Simulation summary

formula & space group & system & functional & result & observed \\
\hline
LaInWO6 & P-31c, No. 163 & free carriers (electrons) & r²SCAN+SOC & S (600 K, doping 1e+18 cm⁻³) -600 uV/K; S (600 K, doping 1e+19 cm⁻³) -403 uV/K; S (600 K, doping 1e+20 cm⁻³) -217 uV/K; S (600 K, doping 1e+21 cm⁻³) -85 uV/K & - \\
Sr2ZrSnO6 & P2_1/c, No. 14 & - & GGA-PBEsol & bulk elastic modulus 158 GPa & - \\
LaSiO3F & P-62c, No. 190 & (10-12) surface plane, outermost layer F, subsurface SiO2 & r²SCAN & surface energy σ 1.58 J/m^2 & - \\
Co3Se4O10Cl2 & C2/m, No. 12 & - & r²SCAN+U & Bader partial charge averaged over Co sites 1.42 e; Bader partial charge averaged over Se sites 2.10 e; Bader partial charge averaged over Cl sites -0.67 e; Bader partial charge averaged over O sites -1.13 e & - \\
CsRb(IO3)2 & Pm, No. 6 & - & r²SCAN & average volume per atom 19.7 Å3/atom & - \\
Co2Cu2NiAg & Amm2, No. 38 & 1 + 1 superlattice & PET-OMat-S (machine-learned potential) & average volume per atom 12.4 Å3/atom & - \\
La2Pd3ZnGe4 & P-4m2, No. 115 & - & r²SCAN & size of the Zn NMR quadrupolar coupling CQ 6.29 MHz; highest nuclear quadrupole resonance frequency of zinc 1.89 MHz & - \\
SrLaCuIn & F-43m, No. 216 & on the lattice of SrLaAuIn & LDA+SOC & density of states within about 0.2 eV of the Fermi energy 0.796 states/eV per atom; average band velocity magnitude at EF 3.788 10⁵ m/s & - \\
Ag3Zr3S8 & R-3m, No. 166 & - & r²SCAN & dNN(Ag–S) 2.49 Å; dNN(Zr–S) 2.56 Å & - \\
β-AuSe & C2/m, No. 12 & - & HSE06+SOC & 300 K thermoelectric power (TEP) without doping -105 uV/K; 600 K thermoelectric power (TEP) without doping -75 uV/K; 900 K thermoelectric power (TEP) without doping -63 uV/K & - \\
K2PbSnCl6 & R3, No. 146 & - & r²SCAN shifted to the HSE06 gap+SOC & direct absorption edge (α = 1 μm⁻¹) 3.02 eV; calculated offset of the absorption onset above the band gap 0.02 eV; direct absorption edge (α = 10 μm⁻¹) 3.49 eV; direct contribution to the absorption coefficient at 589 nm 0.00 per μm; photovoltaic efficiency limit of a 0.5 μm film from direct optical transitions 4.0 % & - \\
Y11Ir5O28 & P1, No. 1 & recoil-free γ-ray resonance absorption by iridium-193 & r²SCAN & mean IS (vs. metallic Ir) -0.40 mm/s & - \\
ZrSn2Cl8 & C2/m, No. 12 & recoil-free γ-ray resonance absorption by tin-119 & r²SCAN+rVV10 & Sn Mössbauer isomer shift with respect to CaSnO3 or SnO2 4.22 mm/s; tin quadrupole splitting Δ 0.91 mm/s; Vzz at the Sn nucleus -9.60 ×10²¹ V/m²; electric field gradient asymmetry η at the tin nucleus 0.96 & - \\
defect chalcopyrite ZnGa2Te4 & I-4, No. 82 & - & r²SCAN+SOC & relaxation-time-normalized electrical conductivity of the undoped crystal parallel to the a axis at 600 K 6e-05 ×10¹⁸ per Ω m s; relaxation-time-normalized electrical conductivity of the undoped crystal parallel to the a axis at 900 K 0.0056 ×10¹⁸ per Ω m s; conductivity-to-relaxation-time ratio (undoped, c direction, 600 K) 6.1e-05 ×10¹⁸ per Ω m s; conductivity-to-relaxation-time ratio (undoped, c direction, 900 K) 0.0053 ×10¹⁸ per Ω m s & - \\
VRh & Pm-3m & - & PET-OMat-S (machine-learned potential) & average volume per atom 14.1 Å3/atom & VRh (P4/mmm): volume 13.58 Å³/atom (diffraction) \\
Fr2Rh3O4 & Fmmm & - & r²SCAN & magnetic moment per atom 0.00 Bohr magnetons per atom & - \\
BeMnO2 & P41212 & - & r²SCAN+U & E_form -2.44 eV atom⁻¹ & - \\
Al2SSe2 & Cc, No. 9 & on the lattice of Ga2SSe2 & TPSSh & calculated minimum vertical band gap 3.586 eV & - \\
Ta5Ge3 & I4/mcm, No. 140 & at 300 K & r²SCAN & median phonon mean free path for heat conduction 37 nm; median vg (heat carriers) 2.6 km/s; median lifetime of heat-carrying phonons 15 ps & - \\
SrCaAg & Pnma, No. 62 & - & r²SCAN & absorptive part of the interband relative permittivity at 3 eV 2.3; absorptive part of the interband relative permittivity at 5 eV 2.6 & - \\
As2S2Se & - & sheet & HISS & conduction band minimum below the vacuum level 3.16 eV & - \\
Gd2PoS2 & P-3m1, No. 164 & - & r²SCAN+rVV10 shifted to the HSE06 gap & calculated offset of the absorption onset above the band gap 0.44 eV; direct absorption edge (α = 10 μm⁻¹) 2.83 eV; direct contribution to the absorption coefficient at 589 nm 0.00 per μm; photovoltaic efficiency limit of a 0.5 μm film from direct optical transitions 8.7 % & - \\
ZnMnSiO4 & Cmcm, No. 63 & (001) surface plane, outermost layer half a layer of Mn, subsurface O, from the bulk band edges & r²SCAN+U & conduction band minimum below the vacuum level 3.25 eV & - \\
Bi3GaO & Pm-3m, No. 221 & - & vdW-DF3-opt1 & lowest zone-centre optic mode frequency (negative when imaginary) -41.28 cm-1 & - \\